Computed values

r²SCAN predicts that CuAu-type MgIn has an a-axis resistivity at 300 K of 5.1 uOhm cm and a resistivity parallel to c at 300 K of 6.2 uOhm cm. PET-OMat-S (machine-learned potential) gives Zn2Hg2SeS2Te (Pm) a V/N of 26.6 Å³ per atom. r²SCAN gives monoclinic CuNb2O6 (P21/c) (at 300 K) a phononic part of the thermal conductivity of 4.0 W/(m·K), a κ_L (isotopically pure) of 4.1 W/(m·K), a κ_ph with boundary scattering for 100 nm grains of 3.1 W/(m·K), a phonon thermal diffusivity of 1.5 mm²/s, an isochoric heat capacity per unit volume of 2.74 MJ/(m³ K) and a mode-heat-capacity-weighted average anharmonic linewidth as a percentage of frequency of 2.1. HSE predicts that CsK2TiF6 (P21/c) has a computed smallest direct band-gap energy E_g,dir of 3.29 eV. r²SCAN gives Ca2GaNbO6 (C2/m) a principal EFG component V_zz at the Ca site of -2.50 ×10²¹ V/m², an EFG asymmetry parameter η at the Ca site of 0.44, a Ca quadrupolar coupling magnitude of 2.46 MHz, a highest-frequency Ca NQR line of 0.518 MHz, a principal EFG component V_zz at the Ga site of 0.99 ×10²¹ V/m² and an EFG asymmetry parameter η at the Ga site of 0.92. HSE predicts that aluminum telluride (Cc) has an ε_∞ of 7.15, an index of refraction of 2.67, a birefringence of 0.049, a below-gap reflectance of 0.208 and a clamped-ion polarisability of 25.4 Å³ per formula unit. r²SCAN predicts that LaAgAl2 (Cmcm) has a lanthanum 5d density of states at the Fermi energy per eV per lanthanum atom of 1.10, a lanthanum 4f density of states at the Fermi energy per eV per lanthanum atom of 0.078, a silver 4d density of states at the Fermi energy per eV per silver atom of 0.091 and an aluminum 3p density of states at the Fermi energy per eV per aluminum atom of 0.48. vdW-DF3-opt2 predicts that orthorhombic PdS2 (Pbca) has a unit-cell parameter a of 5.502 Å, a b-axis lattice constant of 5.582 Å and a lattice parameter c of 7.400 Å. Experiment gives it a = 5.46, b = 5.541, c = 7.531 Å (diffraction, on the paper's own axes). GGA-PBEsol gives Ca2MgRh2 (Immm) a wavenumber of the lowest-lying optical phonon at the Brillouin zone centre (negative if imaginary) of 73.27 cm-1. GGA-PBEsol predicts that SrLaAl2Si2 (P-3m1) has an E_form of -0.53 eV atom⁻¹. r²SCAN+rVV10 gives C16H20Gd2O20S2 (P-1) a V/N of 9.8 Å³ per atom. r²SCAN+rVV10 predicts that Ni9ZnSb2 (I4/mmm) (ordered, space group I4/mmm, 56% unlike pairs) (remark: doubtful: it includes the strain energy of another functional's geometry) has an energy per atom referenced to the P4/mmm atomic arrangement of 0.043 meV/atom.